With DFT (r2SCAN), we obtain for hexagonal Nb<sub>2</sub>PdSn<sub>2</sub> (P6<sub>3</sub>/mmc) a total magnetic moment per atom of 0.00 μB per atom.
Calculations on monoclinic Ba<sub>2</sub>CaCuNi<sub>2</sub>F<sub>14</sub> (C2/c) with r2SCAN+U yield a total magnetic moment per atom of 0.00 μB per atom.
With r2SCAN+U, we obtain for trigonal AgMgVCl<sub>6</sub> (P-31c) a total magnetic moment per atom of 0.00 μB per atom.
Calculations on orthorhombic Cr<sub>2</sub>SiO<sub>4</sub> (Fddd) with r2SCAN+U+rVV10 yield a total magnetic moment per atom of 0.00 μB per atom.
With DFT (r2SCAN), we obtain for tetragonal ThFe<sub>2</sub>Ge<sub>2</sub> (I4/mmm) a total magnetic moment per atom of 0.00 μB per atom.
With r2SCAN+U, we obtain for monoclinic CoV<sub>2</sub>O<sub>6</sub> (C2/c) a total magnetic moment per atom of 0.33 μB per atom. Experiment gives CoV2O6 (P-1) a saturation moment per atom of 0.3556 μB (single crystal, in a saturating field, magnetisation).
With r2SCAN+U, we obtain for triclinic Ti<sub>11</sub>O<sub>18</sub> (P1) a total magnetic moment per atom of 0.00 μB per atom.
Calculations on monoclinic Na<sub>3</sub>NiSiO<sub>4</sub>(CO<sub>3</sub>) (P2<sub>1</sub>/m) with r2SCAN+U yield a total magnetic moment per atom of 0.08 μB per atom.
Calculations on orthorhombic Y<sub>2</sub>GeAs (Cmcm) with r2SCAN+rVV10 yield a total magnetic moment per atom of 0.00 μB per atom.
With r2SCAN+rVV10, we obtain for cubic Ta<sub>3</sub>Bi (Pm-3n) a total magnetic moment per atom of 0.00 μB per atom.
With DFT (LDA), we obtain for tetragonal Cu<sub>2</sub>MnSiSe<sub>4</sub> (I-42m) (under biaxial strain of +0.8% in the (001) plane) a total magnetic moment per atom of 0.62 μB per atom.
Calculations on triclinic Ca<sub>4</sub>LaBiTa<sub>2</sub>O<sub>12</sub> (P1) with DFT (r2SCAN) yield a total magnetic moment per atom of 0.00 μB per atom.
With r2SCAN+U, we obtain for triclinic Rb<sub>4</sub>CuSi<sub>2</sub>O<sub>7</sub> (P-1) a total magnetic moment per atom of 0.00 μB per atom.
Calculations on Cs3Bi2PuTe6 (C2/m) with r2SCAN+rVV10 yield a total magnetic moment per atom of 0.42 μB per atom.
With HSE12s, we obtain for tetragonal VCuPd<sub>2</sub> (I-4m2) a total magnetic moment per atom of 0.63 μB per atom.
With DFT (r2SCAN), we obtain for tetragonal Ti<sub>2</sub>Pt<sub>3</sub>AuAl<sub>14</sub> (I4mm) a total magnetic moment per atom of 0.00 μB per atom.
Calculations on CsCl-type HoRh with AM05 (remark: 4f moments left out) yield a total magnetic moment per atom of 0.00 μB per atom.
Calculations on V8Ge5C4 (P-6m2) with DFT (r2SCAN) yield a total magnetic moment per atom of 0.00 μB per atom.
Calculations on trigonal InMnGaF<sub>6</sub> (P312) (under biaxial strain of +3% in the (0001) plane) with r2SCAN+rVV10 yield a total magnetic moment per atom of 0.56 μB per atom.
Calculations on Ta3WCo8 (R3m) (spins ferromagnetic) with SCAN+rVV10 yield a total magnetic moment per atom of 0.99 μB per atom.
With DFT (r2SCAN), we obtain for tetragonal K<sub>5</sub>CdF<sub>8</sub> (I-4) a total magnetic moment per atom of 0.07 μB per atom.
With r2SCAN+U, we obtain for cubic Sr<sub>2</sub>CrNbO<sub>6</sub> (Fm-3m) a total magnetic moment per atom of 0.00 μB per atom.
Calculations on the (0 0 1) facet of cubic NpAs (Fm-3m) (film 5.7 angstroms in thickness) with DFT (r2SCAN) yield a total magnetic moment per atom of 2.00 μB per atom.
With DFT (r2SCAN), we obtain for tetragonal TiFeNi<sub>14</sub> (P4/mmm) a total magnetic moment per atom of 0.70 μB per atom.